With r²SCAN+rVV10, we obtain for a small electron polaron in fibrous red P (remark: no self-trapped carrier was found) an EST of 0.00 eV.

As measured, Ca2YW2O8(AsO4) (I41/a) has a volume of 12.41 Å³/atom (293 K, diffraction). Calculations on Ca2YW2O8(AsO4) [I41/a] with r2SCAN yield an atomic volume of 12.5 Å³/atom.